Computed values

r2SCAN+U+rVV10 run on I8 N1 W2 [P-1] finished: volume = 34.3 Å³ per atom
r2SCAN meta-GGA run on Ba2Sn3 [Cmce] finished: interband ε2 (3 eV) = 11, interband ε2 (5 eV) = 5.8
r2SCAN meta-GGA run on Cd2 Pb2 S3 Te1 [R3m] (remark: without LO-TO splitting) finished: highest zone-center phonon frequency = 276 cm⁻¹
r2SCAN meta-GGA run on In4 La2 Pb2 Rh1 [I4/mmm] finished: theoretical band gap = 0.00 eV
WC run on Ir1 Ni3 Y2 [R-3m] finished: density of states within about 0.2 eV of the Fermi level = 0.929 states/eV per atom
DSH run on Ca1 O7 Sn2 Zr1 [C2], keeping the CaZrTi2O7 lattice finished: theoretical band gap = 6.30 eV
r2SCAN meta-GGA run on CeIrSi [P213] finished: absorption of a small sphere in water (400 to 700 nm) = 14 μm²/μm³, absorption of a small sphere in water (700 to 1350 nm) = 4.3 μm²/μm³
G0W0 with spin-orbit coupling run on gamma-InSe finished: theoretical band gap = 1.41 eV [lab value: band gap = 1.25 eV (γ, single crystal, 298 K, PL peak energy, exfoliated multilayer flake about 20 nm thick, photoluminescence)]
r2SCAN+rVV10 shifted to the HSE06 gap run on C19H15NOS2 [P21] finished: onset of direct absorption at 1 per μm = 4.13 eV, theoretical onset above band gap = 0.08 eV, onset of direct absorption at 10 per μm = 4.83 eV, direct absorption at 589 nm = 0.00 per μm, efficiency of an ideal solar cell 0.5 μm thick by direct absorption = 0.0 %
HSE06 hybrid DFT run on Na1 Nb1 O3 [Pna21] finished: theoretical least direct gap = 3.88 eV, theoretical band gap with spin-orbit coupling = 3.88 eV [lab value: Na1 Nb1 O3 (Pbcm): smallest direct gap = 4.45 eV (295 K, spectroscopic ellipsometry); Na1 Nb1 O3 (orthorhombic perovskite, Pbcm): band gap = 3.45 eV]
DFT-LDA run on N1 P1 Ti3 [Cmcm], (110) facet, slab thickness = 6.0 Å finished: work function = 3.48 eV
GGA-PBEsol run on Al2 O3 [Cmc21], +1% biaxial strain parallel to (001) finished: energy relative to the unstrained cell = 1.770 meV/atom, mean in-plane stress, positive in tension = 2.324 GPa